Calculated properties

1. Nb5Pt4Au (P4/mmm): r2SCAN meta-GGA mean atomic volume 16 Å³/atom
2. PtAuAg2 (R-3m), superlattice with a 2 + 2 repeat: GGA-PBEsol mean atomic volume 16 Å³/atom
3. MoOsB4 (Pmma): r2SCAN meta-GGA mean atomic volume 9 Å³/atom
4. Co2CuSnGe (P-6m2): r²SCAN+rVV10 mean atomic volume 14 Å³/atom
5. Ba2AgAsSe (P63/mmc): r²SCAN+rVV10 mean atomic volume 31 Å³/atom
6. HfMoO4 (I41/amd): r²SCAN+U mean atomic volume 10 Å³/atom
7. TaWTe4 (Pmn21): r²SCAN+rVV10 mean atomic volume 26 Å³/atom
8. Cs3SrCd2Br9 (P-3m1): r²SCAN+rVV10 mean atomic volume 36 Å³/atom
9. SrRh2Zn (R-3m): r2SCAN meta-GGA mean atomic volume 22 Å³/atom
10. palladium(II) fluoride (Fm-3m): SCAN+rVV10 mean atomic volume 12 Å³/atom; vs experimental value: PdF2 (P42/mnm): volume 13.64 Å³/atom (diffraction)
11. AcAg5S4 (P-1): r2SCAN meta-GGA mean atomic volume 24 Å³/atom
12. Rb5AuI4 (I4/mmm), +1% isotropic strain within the (001) plane: PET-OMat-S (machine-learned potential) mean atomic volume 52 Å³/atom